[DFT-r2SCAN] petzite AuAg3Te2: mean on site force constant (Ag) = 32 N/m, mean on site force constant (Au) = 84 N/m, mean on site force constant (Te) = 87 N/m
[DFT-HSE06] NbAlMg2O6 in Fm-3m, No. 225 (remark: without LO-TO splitting): top optical phonon = 981 cm-1
[DFT-PBEsol] HfZrMoCo in P4mm: lowest optical phonon at the zone centre (negative if imaginary) = 90.17 cm⁻¹
[DFT-r2SCAN] Sc2Ni2In in P4/mbm: unscreened plasma energy of free electrons = 3.54 eV, least unscreened plasma energy over polarisations = 2.75 eV, lowest plasmon = 13.64 eV, plasmonic quality −ε1/ε2 at 633 nm = 0.18, sunlight absorbed by an opaque piece = 38 %, daylight through a 10 nm film = 26 %
[PBEsol+SOC] LiFe2IO6 in R3: largest spin moment on one atom = 3.626 μB, largest orbital moment on one atom, in size = 0.026 μB
[r2SCAN+rVV10] Au(111) on top of TaON(100): shortest distance across = 2.24 Å, interface dipole = -0.165 eV
[r2SCAN+rVV10] trigonal SiO2(10-10) on top of Si2N2O(110): shortest distance across = 1.62 Å
[r2SCAN+rVV10] D03 Mn3Si: volume = 12.1 Å³/atom; vs experimental value: volume 11.67 Å³/atom (diffraction)
[DFT-r2SCAN] CuBiSrS3 in P2_1/m, No. 11: shear modulus = 28.2 GPa, Young's modulus = 72.3 GPa, Poisson ratio = 0.28, density = 5.32 g/cm³, hydrostatic bulk modulus = 55.0 GPa, universal anisotropy index = 0.55
[TM] ZnPd14Sc in P4/mmm, No. 123 (remark: doubtful: it includes the strain energy of another functional's geometry): energy of formation = -0.29 eV/atom
[DFT-HSE06] hexagonal La2O3 in P-3m1, No. 164, Ge–vacancy complex (Ge_La–V_La) (remark: the host may rearrange around Ge_La–v_La(+1); the host may rearrange around Ge_La–v_La(0); Ge_La–v_La can rearrange into a lower defect): transition level above valence band (+1/0) = 1.27 eV, transition level below conduction band (+1/0) = 4.04 eV
[r2SCAN+rVV10] VFeSb(110) on top of SiGe(110): work of separation = 3.41 J/m², shortest distance across = 2.21 Å, interface dipole = -0.19 eV
[DFT-r2SCAN] IrCo in P-6m2, No. 187, (0001) face: surface energy = 2.22 J/m2
[DFT-r2SCAN] NbTcSi in P-62m: unscreened plasma energy of free electrons = 2.76 eV, least unscreened plasma energy over polarisations = 2.18 eV, lowest plasmon = 21.99 eV, sunlight absorbed by an opaque piece = 44 %, daylight through a 10 nm film = 14 %, width of hyperbolic range = 0.00 eV
[DFT-HSE06] Al4SiC4 in Pnma, No. 62: computed band gap = 2.04 eV; vs experimental value: Al4SiC4 (hexagonal wurtzite-type Al4SiC4, P63mc): band gap 2.5 eV (phase modulated spectroscopic ellipsometry)
[DFT-PBEsol] Ga2Cu2Ge in P-3m1, No. 164: resistivity times mean free path, ρλ (along c) = 9.132 10⁻¹⁶ Ω m²